DFT results

When orthorhombic MgCrVO4 (space group Imma) is calculated with HSE06, on the structure from r2SCAN+U, of the electrons alone, at long wavelengths, the birefringence Δn is 0.063 and the refraction index is 2.014.
We ran r2SCAN meta-GGA on the ZrNi2Ga/GaAs(001) metal-semiconductor junction and found that its γ_int is 0.36 J m⁻².
We ran r2SCAN meta-GGA on orthorhombic Ca2Ag5Zn5 (space group Pmmm) and found that its K0 is 76 GPa.
We ran HSE06+SOC on electrons as charge carriers in tetragonal LaYCu2O2S2 (space group P4mm) and found that its maximum power factor divided by relaxation time at 900 K is 27 ×10¹⁰ W/(m K² s).
When orthorhombic BiScIrO6 (space group Pna2_1) is calculated with r2SCAN+rVV10, the E_f is -1.8 eV atom⁻¹.
We ran HISS on Ni3IrCo4 (space group C222) (remark: doubtful: the cell isn't fully relaxed) and found that its computed energy gap is 0.0 eV.
We ran r2SCAN meta-GGA on tetragonal MgMnGe (space group P4/nmm) and found that its largest atomic magnetic moment is 3.58 μB, its μ_0M_s is 0.00 T, its spin polarization ratio at the Fermi energy (absolute value) is 0.00 % and its magnetic energy difference ΔE = E_other − EFM (lowest-energy other order) is -150 meV per magnetic atom. In experiments on it, the ordered moment is 2.9 μB (powder, for Mn, 2 K, neutron diffraction).
We ran r2SCAN+rVV10 on the 121Sb Mössbauer spectrum of tetragonal BaLa2Sb2 (space group P4/mbm) and found that its Sb IS vs. InSb is 1.17 mm/s, its Sb quadrupole coupling constant is 1.95 mm/s and its electric field gradient Vzz at Sb is -4.45 ×10²¹ V/m².
We ran r2SCAN shifted to the HSE06 gap on MgCd2O3 (space group P-3m1) and found that its computed onset–gap separation (E_onset − E_gap) is 0.90 eV, its photon energy at which the direct absorption coefficient reaches 10 μm⁻¹ is 3.37 eV, its direct absorption coefficient at 589 nm is 0.00 per μm and its limiting efficiency of a 0.5-micrometre-thick solar cell based on the direct absorption spectrum is 4.4 %.
When P-3m1 MgBr2(0001) grown on Imma MgB7(001) is calculated with r2SCAN+rVV10, the interfacial work of separation is 0.218 J m⁻², the closest atomic contact across the interface is 2.97 Å and the dipole-induced potential shift at the interface is -0.435 eV.
We ran r2SCAN meta-GGA on beta-Sn (space group I41/amd) and found that its resistivity temperature coefficient α at 300 K is 0.34 % per K, its specific electrical resistance at 77 K is 2.3 uOhm cm, its lowest 8 nm nanowire resistivity among the three axes at 300 K is 13 uOhm cm, its current-weighted carrier mean free path ℓ (300 K) is 8.8 nm, its Drude momentum relaxation time at 300 K is 5.6 fs and its κel at 300 K from the Wiedemann–Franz relation is 69 W/m·K.
We ran r2SCAN+rVV10 on orthorhombic Rb2CuTaTe4 (space group Fddd) and found that its electric field gradient Vzz at Te is 13.1 ×10²¹ V/m² and its quadrupole asymmetry parameter for tellurium is 0.34.
When the 193Ir Mössbauer spectrum of tetragonal BaCaIr2N2 (space group P-4m2) is calculated with r2SCAN meta-GGA, the iridium isomer shift referenced to metallic iridium is 1.77 mm/s.
We ran r2SCAN+rVV10 on Pm-3m PrMg(110) grown on I4/mmm WSi2(001), coincidence cell 4 and found that its interfacial work of separation is 3.24 J m⁻², its closest atomic contact across the interface is 2.66 Å and its contact potential difference Φ(PrMg) − Φ(WSi2) is -1.20 eV.
When tetragonal LaCuZnSi2 (space group I-4m2) is calculated with r2SCAN meta-GGA, the L* (CIELAB colour) is 77, the CIELAB a* (+ red, − green) is 1, the b* is -2 and the CIELAB chroma C* is 3.
We ran a learned potential on amorphous As42Ge10Ga7Te41 and found that its mass density (ρ) is 5.116 g/cm^3, its number density is 32.114 atoms/nm³ and its average CN is 2.863.